Simulation summary

Rb3Ca2PbBr9 [P-3m1]; r2SCAN+rVV10; mean electron mass: 0.74 electron masses
beryllium telluride (110) on a gallium arsenide (110) substrate; r2SCAN+rVV10 with HSE06 band edges; valence offset (film less substrate): -0.354 eV; conduction offset (film less substrate): 0.723 eV
hexagonal bismuth tellurium bromide [P63mc]; r2SCAN+rVV10; energy above hull: 0.0 meV/atom; cohesive energy: 2.73 eV/atom; density: 6.56 g/cm³; formation energy with spin-orbit coupling: -0.473 eV/atom [expt.: BiTeBr (P3m1): density 6.65 g/cm³, formation enthalpy -127.2 kJ/mol, or -0.4394 eV/atom (298 K, from decomposition vapour pressure data)]
Sr2InSnN [P21/m]; r2SCAN+rVV10; wavelength (dip in reflectance): 710 nm; reflectance (dip in reflectance): 38 %
rhombohedral Ta3WSeS7 [R3m]; r2SCAN+rVV10; sizes of spin moments (with spin-orbit coupling, Ta): 0.19 μB; net spin moment (with spin-orbit coupling): 1.31 μB per formula unit
rhombohedral CsRb2Ag3AsP [R3m]; TM; volume: 28.7 Å³ per atom
rhombohedral Zr2Ta3Cr [R-3m], -1.2% [1-100] uniaxial strain; PET-OMAD-S (machine-learned potential); volume: 18.3 Å³ per atom
Ti2W2Co2NiPt [Cmmm]; r²SCAN; longest distance from Pt to its first shell of neighbours: 2.801 Å
α-quartz germanium(IV) oxide; r²SCAN; density: 4.26 g/cm³; energy above competing phases: 58 meV/atom; cohesive energy: 4.95 eV/atom [expt.: density 4.23 g/cm³ (trigonal, C8 type), cohesive energy 4.9094 eV per atom (hexagonal, 0 K)]
tetragonal Ni6InTe2 [I4mm]; r²SCAN; nearest neighbours (Ni–Te): 2.46 Å; nearest neighbours (Ni–Ni): 2.61 Å; nearest neighbours (Ni–In): 2.62 Å
HfO2 [Pca21], Al on Hf's site next to Zr on Hf's site; PBE0; transition level above valence band (+1/0): 0.86 eV; transition level above valence band (0/-1): 1.39 eV
tetragonal SrPdAuGa2 [P4/nmm]; r²SCAN; field gradient Vzz (Sr): 1.22 ×10²¹ V/m²; field gradient's asymmetry (Sr): 0.00; quadrupole coupling size (Sr): 9.02 MHz; highest NQR line (Sr): 1.50 MHz; field gradient Vzz (Pd): -1.41 ×10²¹ V/m²; field gradient's asymmetry (Pd): 0.00